First-principles data

Task: estimate the r2SCAN with HSE06 band edges result for phosphorus at the silicon position (P_Si) in 24R-SiC (R3m, No. 160) (3a position with (x, y, z) = (0, 0, 0.46)).
Answer: (+/0) charge transition level above the VBM 2.54 eV and (+/0) charge transition level below the CBM 0.06 eV
When SiC (4H, P63mc) is measured, the defect level below the conduction band is 120 meV, or 0.12 eV (for P, donor, cubic Si site). When SiC (6H, P63mc) is measured, the defect level below the conduction band is 0.135 eV (for P, donor, deeper of two levels).

Task: estimate the r²SCAN result for BaIrAsF (P4/nmm).
Answer: elastic constant C11 164 GPa, elastic constant C12 64.9 GPa, elastic constant C13 57.7 GPa, elastic constant C33 109 GPa, elastic constant C44 47.2 GPa and elastic constant C66 63.0 GPa

Task: estimate the r2SCAN+rVV10 result for Ba2AlSnTe5 (Cmc2_1, No. 36).
Answer: worst-axis resistivity scaling figure of merit ρ0 × λ 339 ×10⁻¹⁶ Ω m²

Q: What does r2SCAN+rVV10 give for GaSnSe (R-3m)?
A: The CIE 1976 lightness is 64, the a* (CIELAB colour) is -2, the b* (CIELAB color) is 3 and the C*ab is 4.

Q: What does r²SCAN give for Eu2Cu(SO4)2(TeO3)2(001) (P-1, No. 2) (terminated by a half layer of Cu over O)?
A: The outward displacement of the outermost Cu atoms relative to the slab centre is -0.44 Å.

Q: What does r²SCAN give for K2Zn6O7 (P4_2/mnm, No. 136)?
A: The E_form is -1.60 eV/atom.

Q: What does GGA-PBEsol give for TiNb4 (I4/m, No. 87)?
A: The electron-phonon-coupling-weighted log-average phonon energy is 14.0 meV, the London magnetic penetration depth of the defect-free crystal is 52 nm and the spread of SC gap Δ(k) over the FS is 21 %.

Q: What does r2SCAN+U give for NaCu2AcF8 (I422, No. 97)?
A: The Cu–F nearest-neighbor distance is 1.89 Å, the Na–F nearest-neighbor distance is 2.45 Å and the Ac–F nearest-neighbor distance is 2.50 Å.

Task: estimate the Stillinger-Weber (force field) result for HgTe (F-43m) (-1% uniaxial strain along [111]).
Answer: volume 33.6 Å³/atom
In the lab, unstrained HgTe (F-43m) shows a volume of 33.70 Å³/atom (diffraction).

Q: What does r²SCAN give for Ba2ZnIn3Sn4 (P-4m2)?
A: The wavelength of the reflectance dip is 720 nm and the minimum reflectance of the dip is 56 %.

Q: What does r²SCAN give for Fe4RhIr3 (Pmmm, No. 47)?
A: The Fe–Ir nearest-neighbor distance is 2.58 Å and the Fe–Rh nearest-neighbor distance is 2.58 Å.

Q: What does HSE give for lanthanum at the titanium position (La_Ti) in rhombohedral BaTiO3 (remark: further charges may be stable)?
A: The (0/-) charge transition level above the VBM is 0.55 eV and the (0/-) charge transition level below the CBM is 3.65 eV.

Task: estimate the r²SCAN result for a neutral nitrogen-site vacancy (V_N) in Ti8TaW11N20 (Pm, No. 6) (N-rich).
Answer: energy of formation 2.51 eV

Task: estimate the r2SCAN+D3(BJ) result for CdI2-type SiS2.
Answer: volume 18.1 Å³/atom
In the lab, SiS2 (I-42d) shows a volume of 21.34 Å³/atom (diffraction).

Task: estimate the r²SCAN result for LaAgZn2 (F-43m, No. 216).
Answer: unscreened Drude ħω_p 3.86 eV, lowest plasmon energy 12.24 eV, plasmonic quality factor −ε1/ε2 at 633 nm 0.86, fraction of incident sunlight absorbed by an opaque specimen 37 %, visible light transmission (VLT) through a 10 nm film 32 % and average interband dielectric loss factor ε″ over the 800–2500 nm band 39

Q: What does r²SCAN give for Rb3LaSb2O8 (P-3m1)?
A: The Sb–O nearest-neighbor distance is 1.84 Å, the La–O nearest-neighbor distance is 2.39 Å and the Rb–O nearest-neighbor distance is 2.60 Å.

Task: estimate the r²SCAN result for Zr2Mg (I4/mmm, No. 139).
Answer: ρ(300 K) 35.4 uOhm cm

Q: What does r2SCAN+U give for La3NiAl2O9 (P-3m1, No. 164)?
A: The optical absorption per unit volume of a small spherical particle in water between 400 and 700 nm is 3.1 μm²/μm³ and the optical absorption per unit volume of a small spherical particle in water between 700 and 1350 nm is 7.5 μm²/μm³.

Task: estimate the r²SCAN result for K2CdAu4S4 (Ibam).
Answer: average frequency weighted by the K partial VDOS 98 cm-1, average frequency weighted by the Cd partial VDOS 90 cm-1, average frequency weighted by the Au partial VDOS 71 cm-1 and average frequency weighted by the S partial VDOS 266 cm-1

Q: What does r²SCAN give for Mg2Ag3Ga (P2/m, No. 10)?
A: The elastic constant C44 is 38.4 GPa, the elastic constant C55 is 12.7 GPa, the elastic constant C66 is 53.7 GPa, the elastic constant C15 is -0.8 GPa, the elastic constant C25 is 0.1 GPa and the elastic constant C35 is 0.0 GPa.

Q: What does r²SCAN give for Cs2LiCuF6 (P-3m1, No. 164)?
A: The Cu–F nearest-neighbor distance is 1.90 Å, the Li–F nearest-neighbor distance is 2.01 Å and the Cs–F nearest-neighbor distance is 3.12 Å.

Task: estimate the r²SCAN result for Sc4ZrAl2 (R-3m, No. 166).
Answer: bulk elastic modulus 70 GPa

Q: What does r2SCAN+rVV10 give for K6Si2OS6 (P2_1/c, No. 14)?
A: The number of electrons in occupied 3p states per K atom is 6.0, the mean energy of the filled potassium 3p states measured from the valence band edge is -12.87 eV, the number of electrons in occupied 3p states per Si atom is 1.8, the mean energy of the filled silicon 3p states measured from the valence band edge is -5.85 eV, the number of electrons in occupied 2p states per O atom is 5.1 and the mean energy of the filled oxygen 2p states measured from the valence band edge is -4.39 eV.

Q: What does r²SCAN give for CuMgPuSe3 (P2_1/m, No. 11)?
A: The volume is 22.2 Å³/atom.

Task: estimate the r2SCAN with HSE06 band edges result for a nitrogen-on-sulfur antisite defect (N_S) in Y3ONS2 (C2/m, No. 12) (atomic position 4i: 0.22, 0, 0.15).
Answer: ZPL energy for electron capture by the 0 charge state 2.33 eV, reorganisation energy λ for electron capture by a centre of charge 0 0.68 eV, average phonon energy ⟨ħω⟩ for electron trapping at a defect of charge 0 39 meV, lower bound on the HR factor for electron capture at charge 0 17.2, classical barrier for nonradiative electron capture in the 0 charge state 1.01 eV and PL band maximum ħω_max for radiative capture of a CBM electron in charge state 0 1.65 eV

Q: What does r²SCAN give for Co2PdAl3 (P4/mmm, No. 123) (remark: metallic, and in good metals electrons carry most of the heat)?
A: The K/μ is 1.77, the speed of longitudinal sound waves is 6.69 km/s, the shear-wave speed cs is 3.80 km/s, the average sound velocity is 4.22 km/s, the θD is 543 K and the lower limit of lattice thermal conductivity is 1.5 W/mK.

Q: What does r²SCAN give for VCr7 (Pm-3)?
A: The crystallographic density Dx is 7.364 g/cm3, the mean NN distance is 2.328 Å, the lattice parameter along the a axis is 4.540 Å, the average bond length from Cr to its 12 closest atoms is 2.603 Å and the average bond length from V to its 12 closest atoms is 2.540 Å.

Q: What does r²SCAN give for 6H-perovskite Ba3GdRu2O9?
A: The Ru–O nearest-neighbor distance is 1.93 Å, the Gd–O nearest-neighbor distance is 2.24 Å and the Ba–O nearest-neighbor distance is 2.84 Å.

Task: estimate the r²SCAN result for Ba3ZnB5O10(PO4) (Pmn2_1, No. 31).
Answer: bulk elastic modulus 81 GPa

Task: estimate the GGA-PBEsol result for Pd20Te7 (R-3, No. 148).
Answer: a-axis resistivity at 300 K 92 uOhm cm and resistivity ρc at T = 300 K 110 uOhm cm

Q: What does r²SCAN give for Sc6NiBi2 (P-62m, No. 189)?
A: The unscreened Drude ħω_p is 2.12 eV, the minimum unscreened plasma energy over polarizations is 1.45 eV, the lowest plasmon energy is 14.28 eV, the fraction of incident sunlight absorbed by an opaque specimen is 53 %, the visible light transmission (VLT) through a 10 nm film is 33 % and the hyperbolic bandwidth is 0.00 eV.

Task: estimate the HLE16 result for Sc6WO12 (R-3) (+1.8% shear strain between [1-100] and [0001]).
Answer: calculated direct band gap 3.153 eV